## 1T-HfS2
HSE results
computed energy gap: 1.65 eV
observed: band gap = 1.9 eV

## trigonal Al3P2Sb [P3m1, No. 156]
r²SCAN results
computed smallest direct gap: 1.152 eV

## rock-salt RbBr [Fm-3m]
GGA-PBE results
mean atomic volume: 43.3 Å³/atom
observed: volume = 40.65 Å³/atom (diffraction)

## rhombohedral BaO3Ti
r²SCAN results
self-trapped hole (STH) binding energy: 0.29 eV
hole polaron level above the VBM: 1.11 eV